rhombohedral LaKSeTe in R3m, no. 160 was studied in BLYP, where its volume equals 38.2 Å³/atom. rhombohedral BaMgAgGa in R3m, no. 160 (+1.2% uniaxial strain along [0001]) was studied in N12, where its volume equals 27.8 Å³/atom. Within PET-OMat-S (machine-learned potential), Ni3PdAu4Bi8 in P-3m1 is found to have a volume of 23.6 Å³/atom. Within r2SCAN meta-GGA, YPd6Sb in P4/mmm (+2.4% uniaxial strain along [001]) is found to have a volume of 16.8 Å³/atom. Within r2SCAN+SOC, rhombohedral TiNb5C3 in R3, no. 146 is found to have a volume of 13.9 Å³/atom. rhombohedral ZrSnSe2 in R-3m, no. 166 was studied in r2SCAN+rVV10, where its volume equals 26.4 Å³/atom. Within r2SCAN meta-GGA, Mn6FeZnN2 in P4/mmm is found to have a volume of 12.2 Å³/atom. orthorhombic TiIrRhPt in Pmmm, no. 47 (+3% uniaxial strain along [100]) was studied in PET-OMAD-S (machine-learned potential), where its volume equals 14.3 Å³/atom. Within r2SCAN+rVV10, tetragonal BaZnBiSb in I4/mmm, no. 139 is found to have a volume of 30.8 Å³/atom. tetragonal Nb2Rh2In in P4/mbm, no. 127 was studied in r2SCAN meta-GGA, where its volume equals 17.1 Å³/atom. trigonal LiCaPt2Si2 in P-3m1, no. 164 was studied in r2SCAN meta-GGA, where its volume equals 17.2 Å³/atom. Na2H6PtO6 in P-3 was studied in MACE-MPA-0+D3(BJ) (machine-learned potential), where its volume equals 8.9 Å³/atom. Experiment gives it a volume of 9.33 Å³/atom (diffraction). cubic Fr2ZnFe(CN)6 in Fm-3m, no. 225 was studied in r2SCAN meta-GGA, where its volume equals 17.4 Å³/atom. cubic Ru2HfSi in Fm-3m, no. 225 was studied in r2SCAN meta-GGA, where its volume equals 14.5 Å³/atom. cubic MnFeGa2 in Fm-3m, no. 225 (no spin) was studied in r2SCAN meta-GGA, where its volume equals 11.9 Å³/atom. Within r2SCAN meta-GGA, tetragonal Nb5Mn in P4/mmm, no. 123 (+1% uniaxial strain along [100]) is found to have a volume of 16.8 Å³/atom. Within r2SCAN+U, LiCuO2 in P-1 is found to have a volume of 9.2 Å³/atom. triclinic C18H14O2S2 in P-1, no. 2 (at 1 GPa) was studied in HSE06+D3(BJ), where its volume equals 9.7 Å³/atom. Measurements on C18H14O2S2 (P-1) at ambient pressure find a volume of 10.94 Å³/atom (293 K, diffraction). hexagonal Hf2CBi in P6_3/mmc, no. 194 was studied in SevenNet-0 (machine-learned potential), where its volume equals 18.3 Å³/atom. Within r2SCAN meta-GGA, orthorhombic Sc2TeS2 in Immm, no. 71 is found to have a volume of 25.2 Å³/atom. trigonal CaIn2Ge2 in P-3m1, no. 164 was studied in optB88-vdW, where its volume equals 25.5 Å³/atom. YTa3O9 in Pnma was studied in r2SCAN meta-GGA, where its volume equals 11.6 Å³/atom. Within r2SCAN+rVV10, a random solid solution of Mo0.641Sn0.359S2 in R3m, no. 160 is found to have a volume of 19.9 Å³/atom. arsenopyrite-type RuSbS was studied in r2SCAN meta-GGA, where its volume equals 18.5 Å³/atom. Within r2SCAN+rVV10, cubic LiAg3TiSe4 in P-43m, no. 215 is found to have a volume of 24.9 Å³/atom. Within MS-PBEl, tetragonal RaNaSF in P4/nmm, no. 129 is found to have a volume of 24.6 Å³/atom. TlPbAsF6 in P3 was studied in r2SCAN+rVV10, where its volume equals 16.0 Å³/atom. Within B1WC, kesterite CZGeSe is found to have a volume of 21.3 Å³/atom. Experiment gives Cu2ZnGeSe4 (I-42m) a volume of 21.73 Å³/atom (diffraction). Within r2SCAN meta-GGA, CaAl2S4 in I422 (-1.6% uniaxial strain along [100]) is found to have a volume of 21.9 Å³/atom. triclinic Ag5SbPON in P1, no. 1 was studied in r2SCAN+rVV10, where its volume equals 16.7 Å³/atom. Within r2SCAN+rVV10, monoclinic SnVPt2Se8 in P2/m, no. 10 is found to have a volume of 22.3 Å³/atom. Within r2SCAN meta-GGA, 15R-carborundum in R3m, no. 160 (-1.6% uniaxial strain along [11-20]) is found to have a volume of 10.2 Å³/atom. In the lab, unstrained SiC (P3m1) shows a volume of 10.35 Å³/atom (diffraction).